Calculated properties

According to PBE0+SOC, Cd₃Zn₂S₄Se [R3m] (-1% uniaxial strain along [11-20]) has a calculated band gap of 2.24 eV.

At the DFT-r2SCAN level, La₂InSn₈ [P4/mmm] shows a calculated band gap of 0.00 eV.

According to B3LYP, hexagonal-diamond Ge [P6₃/mmc] has a calculated band gap of 0.88 eV.

At the DFT-r2SCAN level, Ta3Cu [P4/mmm] shows a calculated band gap of 0.00 eV.

According to DFT-HSE06, CuBe₂AlSe₄ [I-4] has a calculated band gap of 3.01 eV.

According to DFT-r2SCAN, BaMg₄Pd₂ [P4₂/mnm] has a calculated band gap of 0.00 eV.

At the DFT-PBEsol level, ordered Sc₀.₅Ga₀.₅N [P3m1] (at 3 GPa) shows a calculated band gap of 2.23 eV.

At the DFT (LDA) level, VAgGa [P4/nmm] shows a calculated band gap of 0.00 eV.

At the DFT-HSE06 level, CdBeSe₂ [Pna2₁] shows a calculated band gap of 2.82 eV.

According to DFT-HSE06, Ag₂Co₂GeO₆ [C2/m] has a calculated band gap of 3.00 eV.

At the DFT-HSE06 level, RuOsAl₄ [F222] shows a calculated band gap of 0.89 eV.

According to DFT-HSE06, InSe [I4/mmm] has a calculated band gap of 0.13 eV. In experiments on InSe (phase not stated), the band gap is 1.26 eV (direct).

At the TASK level, I [P2/c] (-2% biaxial strain in the (001) plane) shows a calculated band gap of 1.01 eV. In experiments on unstrained I2 (orthorhombic), the band gap is 1.3 eV (approximate value).

At the DFT-r2SCAN level, wurtzite ZnTe [P63mc] shows a calculated band gap of 1.83 eV. As measured, ZnTe (P63mc) has a band gap of 2.3 eV (nanostructure, micro-photoluminescence of single nanowires at room temperature).

According to LC-ωPBE, ordered SrS₀.₅Te₀.₅ [R-3m] has a calculated band gap of 6.98 eV.

According to DFT-HSE06, In2GaAs3 [C2/m] (-1% biaxial strain in the (001) plane) has a calculated band gap of 0.00 eV.

According to HLE17, bcc Mo (-0.5% uniaxial strain along [110]) has a calculated band gap of 0.00 eV. Experiment gives unstrained Mo (Im-3m) a band gap of 0 eV (a metal, no gap).

At the DFT-HSE06 level, KFeAlH₆ [P312] shows a calculated band gap of 3.54 eV.

According to evGW@r2SCAN, NaAlAsH [P6₃mc] (+2% uniaxial strain along [11-20]) has a calculated band gap of 3.27 eV.

At the HSEsol level, La₂PtCuAl₄ [Amm2] shows a calculated band gap of 0.00 eV.

According to DFT-HSE06, BaSrInSbO₆ [F-43m] has a calculated band gap of 2.89 eV.

At the DFT-HSE06 level, Ra₂MnF₆ [P-3m1] shows a calculated band gap of 5.40 eV.

According to DFT-HSE06, Li₄CaN₂ [I4₁/amd] has a calculated band gap of 2.25 eV.

According to DFT-r2SCAN, YNiIn [P-62m] has a calculated band gap of 0.00 eV.